ZnCdSeTe in R3m / r²SCAN / cell length a 4.305 Å / length of lattice vector c 21.49 Å / mass per unit volume 5.553 g cm⁻³ / average nearest-neighbor distance ⟨d_NN⟩ 2.606 Å / average distance between Zn and its 4 nearest neighbours 2.591 Å
Sr2Sb2O2Te3 in C2/m / r²SCAN+SOC (remark: The undoped crystal's own electrons and holes change the coefficient by 10 μV/K or more up to 10¹⁹ per cm³ at 600 K and up to 10¹⁹ at 900 K, and the second set's often at heavier doping and lower temperature too. Those values hang on the gap, and on giving electrons and holes the same relaxation time. r2SCAN usually makes a gap too narrow. HSE06 gives these bands a gap of 0.53 eV) / undoped Seebeck coefficient along the second-best conducting direction at 600 K 49 μV/K
BiTiSbO6(10-12) slab in P-31c, outermost layer 2 O, subsurface 2 O and TiSb / r²SCAN / surface relaxation Δz of the outer O atoms (relative to the slab center, outward positive) -0.07 Å
crystalline AgTi on an a-Al2O3 substrate, with 4.5 O/nm² at the interface / r²SCAN with HSE06 band edges (remark: a learned potential made the glass; doubtful) / p-type barrier height 4.349 eV
La2NTeF in I-4m2 / r²SCAN (remark: without LO-TO splitting) / ω_max(Γ) 423 cm^-1
NiAs-type MgSe, biaxial ε_∥ = +2%, (0001) plane / HSE12 / calculated lowest direct bandgap 3.374 eV [lab value: unstrained MgSe (zinc blende, F-43m): band gap = 4.05 eV (300 K)]
palladium copper antimonide (Pd5CuSb) in P4/mmm, 121Sb Mössbauer spectrum / r²SCAN / Sb isomer shift relative to InSb 1.59 mm/s / Sb quadrupole coupling constant 3.02 mm/s / EFG tensor eigenvalue V_zz for Sb -6.90 ×10²¹ V/m² / EFG asymmetry (Sb) 0.00
indium yttrium aluminum nitride (InYAl2N4) in P3m1 / evGW0@r²SCAN / calculated VBM–CBM gap 2.46 eV
Na2Mn(AsO4)(CO3) in P2_1/m / r²SCAN+U shifted to the HSE06 gap / principal refractive index at 589 nm (11° from a) 1.65 / RI at 589 nm (along b) 1.88 / index of refraction at 589 nm for light polarized 11° from the c-axis 1.94
ordered Hf0.5Zr0.5B in P4/mmm / LDA / lowest q = 0 optical phonon frequency ν_opt (minus sign if imaginary) 142.2 cm^-1
La2GeI2, bromine at the iodine position (BrI) in a sheet, substituted fraction x = 1/14 / r²SCAN (remark: doubtful: the result may have an error that comes from the set-up or the analysis) / VBM depth below vacuum 5.08 eV
YZrCu2Sn2 intermetallic in P-6m2 / GGA-PBEsol / second-order elastic constant C33 110.2 GPa / second-order elastic constant C44 68.50 GPa / VRH Poisson's ratio 0.259 / speed of sound (longitudinal, polycrystalline) 4.755 km/s / isotropic aggregate V_S 2.712 km/s / θ_D from the mean sound velocity 332.3 K
cadmium mercury zinc selenide (Cd2HgZnSe4) in Cm, biaxial ε_∥ = +0.8%, (001) plane / LDA / strain energy E_s 0.689 meV/atom / average in-plane stress (tensile positive) 0.530 GPa
a-Si-B-Ca-O (cation ratio Si:B:Ca = 72:22:6) / r²SCAN with HSE06's shift (remark: a learned potential made the glass) / calculated optical band gap E_g from the Tauc plot 7.51 eV / refractive index at 633 nm 1.474
Pb2Sn2SeTe3 in R3m, biaxially strained by +1% in the (0001) plane, cell otherwise fixed / MACE-MPA-0 (machine-learned potential) / lowest q = 0 optical phonon frequency ν_opt (minus sign if imaginary) 21.49 cm^-1
Hf6CO in C2/m / r²SCAN / Hf 5d orbital occupancy per atom 2.9 / Hf 5d-band center vs. E_F (occupied states) -1.90 eV / C 2p orbital occupancy per atom 3.3 / C 2p-band center vs. E_F (occupied states) -3.81 eV / O 2p orbital occupancy per atom 4.8 / O 2p-band center vs. E_F (occupied states) -7.57 eV
PdCl2 in Pnnm / r²SCAN / volume 26.0 Å³ per atom [lab value: volume = 23.33 Å³/atom (diffraction)]
Ba4Au3Al intermetallic in Pmm2 / r²SCAN / small-sphere absorption in water over the 400–700 nm range 35 μm²/μm³ / small-sphere absorption in water over the 700–1350 nm range 8.9 μm²/μm³
Sc2Cu6Al5 intermetallic in Pm-3 / r²SCAN / stiffness coefficient c11 225 GPa / stiffness coefficient c12 73.2 GPa / stiffness coefficient c44 90.0 GPa
hafnium tungsten silicide (Hf2WSi2) in P4/mbm, (100) surface, 16.5 Å thick film / GGA-PBEsol / surface energy γ 2.80 J/m²
Ti3NiIr2GaAl2 in Amm2 / r²SCAN / ε′(633 nm) 4.9 / imaginary relative permittivity (2nk) at 633 nm 27
magnesium oxide (MgO) in Fm-3m, nitrogen–sodium defect pair (NO–NaMg) / HSE06 / (+3/0) thermodynamic transition level above the valence band edge 0.81 eV / (+3/0) thermodynamic transition level below the conduction band edge 5.73 eV / (0/−1) thermodynamic transition level above the valence band edge 1.62 eV / (0/−1) thermodynamic transition level below the conduction band edge 4.92 eV / (−1/−2) thermodynamic transition level above the valence band edge 3.51 eV / (−1/−2) thermodynamic transition level below the conduction band edge 3.03 eV
Cs3Bi2Br9 in P-3m1 / BEEF-vdW / formation energy from the elements -1.33 eV/atom
BaSrIrGe in R3m / r²SCAN+rVV10 / bare intraband plasma frequency ħω_p 3.35 eV / minimum Drude plasma frequency over polarization directions 1.21 eV / lowest plasmon frequency 10.82 eV / solar absorptivity of the opaque material 50 % / visible light transmittance of a 10 nm film 43 % / bandwidth of hyperbolic dispersion 0.00 eV